Calculated properties

P-3m1 Sb2Te(0001) on F-43m ZnTe(111)B by r²SCAN+rVV10 -> minimum distance across the interface d_min 2.55 Å, interface dipole (ID) -0.69 eV
ordered Mg0.2Cd0.8Te (#160), Li-on-Cd substitution, 3a site (0, 0, 0.4), most favorable growth conditions for the defect by r²SCAN+rVV10 with HSE06 band edges (remark: further charges may be stable) -> defect formation energy at mid-gap 0.21 eV
SnIrTe4 (C2/m) by r²SCAN+rVV10 -> abs. cross section per particle volume (small sphere in water, 400–700 nm) 14 μm²/μm³, abs. cross section per particle volume (small sphere in water, 700–1350 nm) 4.2 μm²/μm³
rock-salt europium monoselenide by r²SCAN+D4 -> lattice parameter a 6.098 Å [observed: a = 6.191 Å (diffraction)]
Sn7GeO16 (Immm), interstitial H, in the growth that favours it most by r²SCAN with HSE06 band edges -> defect formation energy at mid-gap -0.49 eV
Li2BeSiO4 (C2221), holes by r²SCAN+SOC -> maximum PF/τ at room temperature 10 ×10¹⁰ W/(m K² s), maximum PF/τ at 600 K 26 ×10¹⁰ W/(m K² s), maximum PF/τ at 900 K 32 ×10¹⁰ W/(m K² s)
tetragonal dysprosium orthoniobate, Nb interstitial by HSE (remark: further charges may be stable; 4f levels left out) -> (+/0) thermodynamic transition level above the valence band edge 4.29 eV, (+/0) thermodynamic transition level below the conduction band edge 1.17 eV, (0/−) thermodynamic transition level above the valence band edge 4.52 eV, (0/−) thermodynamic transition level below the conduction band edge 0.94 eV
HfBi4 (#124) by r²SCAN+rVV10 -> wavelength of the reflectance dip 510 nm, reflectivity at the dip wavelength 56 %
ZnInGaS4 (I-4) by r²SCAN -> volume per atom 22.8 Å³ per atom
Ag3TcBr6Cl2 (#12) by r²SCAN+rVV10 -> DOS at the Fermi level 0.48 per eV per atom
Al7BN8 (#8), missing N atom, site 2a: 0.42 0 0.67 by HSE -> (3+/2+) thermodynamic transition level above the valence band edge 0.82 eV, (3+/2+) thermodynamic transition level below the conduction band edge 4.24 eV, (2+/+) thermodynamic transition level above the valence band edge 1.06 eV, (2+/+) thermodynamic transition level below the conduction band edge 3.99 eV, (+/0) thermodynamic transition level above the valence band edge 4.14 eV, (+/0) thermodynamic transition level below the conduction band edge 0.92 eV
CaZrV2O8 (#119), La-on-Ca substitution, at the defect's most favorable μ limit by r²SCAN with HSE06 band edges (remark: further charges may be stable) -> formation energy at the VBM for charge state +1 -2.32 eV, formation energy at the VBM for charge state 0 1.20 eV
CoSbS3 (#62), missing Co atom, at the defect's most favorable μ limit by r²SCAN with HSE06 band edges (remark: further charges may be stable) -> defect formation energy at mid-gap 1.54 eV
La2Zr2O7 (Fd-3m), Ge substituting for O (next to 4 La), 1 in 28 by HSE -> substitution energy E_sub 11.47 eV
MgBeTe2 (Pmn21) by r²SCAN+rVV10 and r²SCAN (remark: signs depend on the cell's orientation) -> piezoelectric strain tensor component d15 -1.0 pC/N, piezoelectric strain tensor component d24 0.8 pC/N, piezoelectric strain tensor component d31 0.8 pC/N, piezoelectric strain tensor component d32 0.9 pC/N, piezoelectric strain tensor component d33 -2.4 pC/N
LaInO(100) (#129), top layer LaInO, then LaInO by r²SCAN -> isotropic part of the surface stress tensor (positive for tension) -1.0 N/m